Calculated properties

compound, symmetry, system, method, remark, result, lab value
Rb2 Te6 U1 Y2, "C2/m, no. 12", -, r2SCAN+rVV10, -, magnitude of the spin contribution to the uranium magnetic moment in the presence of SOC 2.02 μB, -
Ga1 In1 Se2 Te2 Zn1, "P1, no. 1", -, r²SCAN, -, "index of refraction (polarization at polar angle 82° from z, azimuth 4° from x) 2.757; index of refraction (polarization at polar angle 55° from z, azimuth 100° from x) 2.766; index of refraction (polarization at polar angle 36° from z, azimuth −97° from x) 2.857", -
Cl6 Pb1 Pu1, "R-3, no. 148", -, r2SCAN+rVV10, -, effective hole mass parallel to the ab plane 1.4 m0; effective mass of holes in the c direction 2.2 m0, -
As2 B1 Rb3, "C2/c, no. 15", at 4.5 GPa, PBEsol0, -, lowest Γ-point phonon frequency excluding acoustic modes (imaginary reported as negative) 44.99 cm-1, -
Ge1 H2 I2, "C2/m, no. 12", -, r2SCAN+rVV10, -, E_above_hull 19 meV per atom; atomisation energy per atom 2.50 eV/atom; mass per unit volume 3.91 g/cm³; formation energy per atom including spin-orbit coupling -0.160 eV/atom, -
Ba2 Hg1 O6 Te1, "C2/m, no. 12", -, r²SCAN, -, minimum Te–O interatomic distance 1.92 angstrom; minimum Hg–O interatomic distance 2.15 angstrom; minimum Ba–O interatomic distance 2.69 angstrom, -
Li1 Nb1 O3, "Pbcm, no. 57", -, r²SCAN, -, avg. Bader charge (Li) 0.91 e; avg. Bader charge (Nb) 2.89 e; avg. Bader charge (O) -1.27 e, -
Re23 Si3 Ti3, "Cm, no. 8", -, r²SCAN, -, bulk modulus B0 328 GPa, -
Bi2 Ga4 O9, "Pbam, no. 55", -, r²SCAN, -, average volume per atom 13 Å3/atom, "volume 12.95 Å³/atom (300 K, diffraction)"
Ag1 N1 Y3, "Imma, no. 74", -, r²SCAN, -, electron occupation of the 4d subshell per yttrium atom 1.9; centre of gravity of the occupied Y 4d states with respect to the Fermi energy -1.78 eV; electron occupation of the 4d subshell per silver atom 9.7; centre of gravity of the occupied Ag 4d states with respect to the Fermi energy -4.97 eV; electron occupation of the 2p subshell per nitrogen atom 4.2; centre of gravity of the occupied N 2p states with respect to the Fermi energy -3.48 eV, -
Ru(TeO3)2, P21/c, -, r²SCAN, -, critical temperature for antiferromagnetic order 24 K; magnetic transition temperature (MFA) 32 K; Curie–Weiss temperature -26 K; magnon bandwidth 8.7 meV; maximum magnon velocity 5.1 km/s; minimum spin-wave velocity 2.7 km/s, -
Hg1 Li2 Te2 (213), "I-42d, no. 122", -, r2SCAN+rVV10, -, specific surface energy 0.3 J m-2, -
Ca1 O1, -, point defect Co_Ca, r2SCAN with HSE06 band edges, -, (+2/+1) thermodynamic transition level below the conduction band edge 4.79 eV; (+1/0) thermodynamic transition level above the valence band edge 1.72 eV; (+1/0) thermodynamic transition level below the conduction band edge 3.59 eV; (0/−1) thermodynamic transition level above the valence band edge 3.53 eV; (0/−1) thermodynamic transition level below the conduction band edge 1.78 eV, -
Co4TeO8, P-1, -, r2SCAN+U, -, 300 K effective density of valence-band states NV 1e+20 cm⁻³; spacing between the uppermost valence band and the next one of like spin 0.09 eV; energy separation between the spin-up and spin-down valence-band maxima 0.02 eV, -
B1 Cs3 P2, "C2/c, no. 15", n-type conduction, r2SCAN with spin–orbit coupling, -, Seebeck coefficient at 600 K and a carrier concentration of 1e+18 cm⁻³ -628 uV/K; Seebeck coefficient at 600 K and a carrier concentration of 1e+19 cm⁻³ -430 uV/K; Seebeck coefficient at 600 K and a carrier concentration of 1e+20 cm⁻³ -240 uV/K; Seebeck coefficient at 600 K and a carrier concentration of 1e+21 cm⁻³ -81 uV/K, -
In1 La3 S1, "Pm-3m, no. 221", -, GGA-PBEsol, -, calculated energy band gap 0.0 eV, -
Na3 Np1 Se6 V2, "C2/m, no. 12", -, r²SCAN, -, magnitude of the spin contribution to the neptunium magnetic moment in the presence of SOC 3.06 μB; magnitude of the spin contribution to the vanadium magnetic moment in the presence of SOC 2.19 μB; net μ_spin (SOC) 7.88 μB per formula unit, -
Mg2Ag7InSb2, Cmmm, -, r²SCAN, -, Re(ε) at 633 nm -6.6; imaginary part of the dielectric function at 633 nm 20, -
B1 Cl1 Gd4 O7, "P21/c, no. 14", -, r²SCAN, -, largest sphere-integrated spin magnetic moment 6.86 μB; ΔE (lowest non-altermagnetic order minus lowest altermagnetic order) -0.7 meV per magnetic atom, -
As1 Mg1 P1 Si1, "Cc, no. 9", -, HSE06 with spin–orbit coupling, -, undoped electrical conductivity over relaxation time at 900 K 4.4e-05 ×10¹⁸ per Ω m s, -
Cu2Mo(NH3)4(CN)8, Fdd2, -, r2SCAN+rVV10, -, electric field gradient Vzz at Cu -12.1 ×10²¹ V/m²; quadrupole asymmetry parameter for copper 0.10; magnitude of CQ(Cu) 64.3 MHz; max. NQR freq. (Cu) 32.2 MHz; electric field gradient Vzz at Mo -10.6 ×10²¹ V/m²; quadrupole asymmetry parameter for molybdenum 0.64, -
Co2 S3 V1, "P21/m, no. 11", -, r2SCAN+rVV10, -, average volume per atom 17 Å3/atom, -
Se1 Zn1 (11-20), "R3m, no. 160", 10.0 Å film, HSE, -, calculated minimum direct band gap 2.893 eV, "bulk Se1 Zn1 (F-43m): band gap 2.58 eV (298 K, direct)"
B1 Mg1 O3 Rb1, "P213, no. 198", -, r²SCAN, -, highest longitudinal piezoelectric constant e 0.01 C/m2; largest longitudinal piezoelectric charge coefficient 0.2 pC/N; largest shear component of the piezoelectric strain tensor 0.4 pC/N; magnitude of dh 0.0 pC/N; maximum g33 over all directions 4.7 mV m/N; maximum thickness-mode electromechanical coupling coefficient k_t² 0.0 %, -
LaIr, Pnma, -, r²SCAN, -, electric field gradient Vzz at La -8.25 ×10²¹ V/m²; quadrupole asymmetry parameter for lanthanum 0.05; magnitude of CQ(La) 41.1 MHz; max. NQR freq. (La) 8.80 MHz, -
Cs1 Cu3 S2 (0001), "P-3m1, no. 164", "outermost layer half a plane of Cs, subsurface S", r2SCAN+rVV10, -, specific surface energy 0.3 J m-2, -
NbSbO5, C2/c, -, r²SCAN, -, me* (17° from [001]) 0.61 m0; effective mass of electrons at an angle of 17° to the normal of the (100) plane 0.79 m0; electron effective mass me* along the b direction 0.96 m0, -
FrRb2As, Cmcm, -, r2SCAN+rVV10, -, ε2^inter(0.5 eV) 2.8; ε2^inter(0.75 eV) 4.6; ε2^inter(1 eV) 4.8; ε2^inter(1.25 eV) 5.2; ε2^inter(1.5 eV) 6.1; ε2^inter(2 eV) 6.3, -
Ca1 Cl6 Si1, "R-3, no. 148", -, PET-MAD-S 1.6 (machine-learned potential), without LO-TO splitting, ω_max(Γ) 391 cm-1, -
Au3 Mn2, "C2/m, no. 12", -, r²SCAN, -, avg. Bader vol. (Mn) 11.5 Å^3; avg. Bader vol. (Au) 19.8 Å^3, -
Ba8Rh3Ag2, C2/m, -, r²SCAN, -, number of electrons per f.u. not assigned to any atom 0.11, -
Bi1 I3, "P-31m, no. 162", point defect Zr_Bi, r2SCAN+rVV10 with HSE06 band edges, -, zero-phonon transition energy for hole capture by the q = 0 defect 1.92 eV; reorganization energy for hole capture by the q = 0 defect 0.27 eV; average vibrational quantum for hole capture by a center of charge 0 14 meV; lower bound on the Huang–Rhys factor S for hole capture in charge state 0 19.0; classical energy barrier for hole capture by multiphonon emission at charge 0 2.48 eV; luminescence peak if a centre of charge 0 captures a hole radiatively 1.65 eV, -